DFT results

Ti2CrZn (P4/mmm, No. 123) by SCAN => D(E) averaged from about 0.2 eV below to about 0.2 eV above EF 0.926 states/eV per atom, average Fermi velocity 2.860 10⁵ m/s
Ce4N2Te2S (C2/m) by r2SCAN => Vzz at the N nucleus -1.09 ×10²¹ V/m², quadrupole asymmetry parameter for nitrogen 0.36, abs(CQ) for N 0.540 MHz, highest NQR transition frequency for N 0.453 MHz, Vzz at the Te nucleus 1.59 ×10²¹ V/m², quadrupole asymmetry parameter for tellurium 0.63
Pd5Zn4Al (P4/mmm, No. 123) by r2SCAN+SOC => atomic volume 14.0 Å³ per atom
EuRhIn (Pnma) by r2SCAN (remark: metallic, and in good metals electrons carry most of the heat) => K/G 3.09, vl 3.51 km s⁻¹, transverse speed of sound 1.67 km s⁻¹, mean sound speed 1.88 km s⁻¹, Debye temp. 198 K, theoretical minimum κL 0.48 W/(m·K)
C2/c ZnSiO3(110) on P-3m1 HfS2(0001) by r2SCAN+rVV10 => interface separation energy 0.40 J/m2, shortest interatomic distance across the interface 2.11 angstrom, interface dipole Δ 0.17 eV
Sr3Au2Bi2 (C2/m, No. 12) by r2SCAN+rVV10 => compression modulus 42 GPa
NaMgAs (P4/nmm, No. 129) by r2SCAN+rVV10 => compression modulus 38 GPa
ordered Sc0.25Ga0.25Al0.5N (Pmm2, No. 25), (001)-plane biaxial strain: +3% by HSE06 => calculated minimum direct band gap 3.926 eV
Rh5B4 (P63/mmc) by r2SCAN => optical absorption per unit volume of a small spherical particle in water between 400 and 700 nm 13 μm²/μm³, optical absorption per unit volume of a small spherical particle in water between 700 and 1350 nm 4.7 μm²/μm³
Ni2In-type MnCoGe by vdW-DF-cx => D(E) averaged from about 0.2 eV below to about 0.2 eV above EF 0.768 states/eV per atom, near-EF spin polarization -7.45 %, largest single-site spin moment (m_max) 2.441 Bohr magnetons [experiment: ordered moment = 2.4 μB (hexagonal Ni2In-type, for Mn, NMR)]
BaCuTe2O7 (Ama2, No. 40) by r2SCAN => compression modulus 91 GPa
ZnFeNpO6 (P-31c, No. 163) by r2SCAN+U => enthalpy of formation -1.96 eV atom⁻¹
Ba6Mo3O14 (P3) by r2SCAN+U shifted to the HSE06 gap => static index of refraction (electronic only) 2.04, high-frequency dielectric constant ε∞ 4.15, n(589 nm) 2.06, long-wavelength refractive-index anisotropy 0.061, Δn at 589 nm 0.028, direct optical absorption onset E_onset at 1 μm⁻¹ 1.41 eV
TiRu6Si5 (Cmmm, No. 65) by r2SCAN+rVV10 => W_adh with SrTiO3(001) (DFT, r²SCAN+rVV10) 1.29 J/m2
Ta6VOs (I4/mmm) by r2SCAN => D(EF) with spin-orbit interaction 0.77 per eV per atom, cohesive energy per atom with spin-orbit coupling (SOC) 7.40 eV atom⁻¹
Y3Zn2CdIn6 (C2/m, No. 12), +2% strain applied along the [010] axis by SOGGA11 => atomic volume 24.7 Å³ per atom
barium samarium niobate (Ba2SmNbO6) (Fm-3m, No. 225), mobile holes (h⁺) by r2SCAN+SOC => peak τ-scaled power factor σS²/τ at 300 K 35 ×10¹⁰ W/(m K² s), peak τ-scaled power factor σS²/τ at 600 K 70 ×10¹⁰ W/(m K² s), peak τ-scaled power factor σS²/τ at 900 K 92 ×10¹⁰ W/(m K² s)
β-beryllium monoxide, +2% [110] uniaxial strain, lateral dimensions fixed by HSE06 => min. optical phonon freq. at Γ (imag. as negative) 198.4 1/cm
Al2SiGeTe6 (Cm) by GW (G0W0@r2SCAN) => calculated energy band gap 1.86 eV
GdNpO4 (P4/mmm) by r2SCAN => 11 component of the elastic stiffness tensor in Voigt notation 321 GPa, 12 component of the elastic stiffness tensor in Voigt notation 196 GPa, 13 component of the elastic stiffness tensor in Voigt notation 104 GPa, 33 component of the elastic stiffness tensor in Voigt notation 383 GPa, 44 component of the elastic stiffness tensor in Voigt notation 48.0 GPa, 66 component of the elastic stiffness tensor in Voigt notation 142 GPa
RbMnF4·H2O(11-1) surface (C2/c, No. 15), H-terminated, with Rb beneath, from the bulk band edges by r2SCAN+U => surface EA 3.38 eV
Sc2TiPd9 (P4/mmm, No. 123) by r2SCAN => abs(CQ) for Ti 2.57 MHz, highest NQR transition frequency for Ti 0.551 MHz
ErCrO3 (Pnma) by r2SCAN+U => largest sphere-integrated spin magnetic moment (4f moments omitted) 2.37 Bohr magnetons, average spin splitting in the highest 1 eV of occupied states 0.021 eV, splitting between spin-up and spin-down bands averaged over the bottom 1 eV of empty states 0.015 eV, stabilization energy of the best altermagnetic state over the best competing magnetic state 2.2 meV per magnetic atom
ScLuTe3 (Cmc2_1, No. 36) by HSE06+D3(BJ) => me* 0.54 mₑ
Dy(SeO3)Cl (Pnma, No. 62) by r2SCAN => effective hole mass parallel to a 2.7 mₑ, mh* (∥ c) 4.2 mₑ, mh* (∥ b) 8.3 mₑ
vimsite (calcium metaborate dihydrate) by r2SCAN => 1D u_rms(Ca) at 0 K 0.052 angstrom, 1D u_rms(H) at 0 K 0.133 angstrom, 1D u_rms(B) at 0 K 0.053 angstrom, 1D u_rms(O) at 0 K 0.059 angstrom
Sr3GeO (Imma) by HSE06+SOC => intrinsic Seebeck coefficient along the a axis at 300 K -2 uV/K, intrinsic Seebeck coefficient along the a axis at 600 K -46 uV/K, intrinsic Seebeck coefficient along the a axis at 900 K -40 uV/K, intrinsic b-axis thermopower at 300 K -192 uV/K, intrinsic b-axis thermopower at 600 K 16 uV/K, intrinsic b-axis thermopower at 900 K 42 uV/K
Ba3TiO5 (P4/ncc), (101) surface by r2SCAN+U => specific surface energy 0.65 J/m2
PaH2Te (Pmmn, No. 59) by r2SCAN => magnetic moment 0.25 Bohr magnetons per atom
polonium(IV) fluoride (PoF4) (I4_1/amd, No. 141) by r2SCAN shifted to the HSE06 gap+SOC => direct optical absorption onset E_onset at 1 μm⁻¹ 4.62 eV, calculated onset energy in excess of the band gap Eg 0.04 eV, direct optical absorption onset E_onset at 10 μm⁻¹ 4.87 eV, α_dir(589 nm) 0.00 per μm, ideal solar cell efficiency for a 0.5 μm thick absorber with direct absorption only 0.0 %
YbGa2Se4 (Cccm) by r2SCAN+rVV10 => ωp 0.57 eV, vF,rms 1.61 ×10⁵ m/s, ρ·λ 505 ×10⁻¹⁶ Ω m², minimum plasma frequency 0.49 eV, maximum plasma energy ħω_p 0.64 eV, ρ × λ (best axis) 420 ×10⁻¹⁶ Ω m²
GeH3F (P2_1/c, No. 14) by rev-vdW-DF2 => atomic volume 13.0 Å³ per atom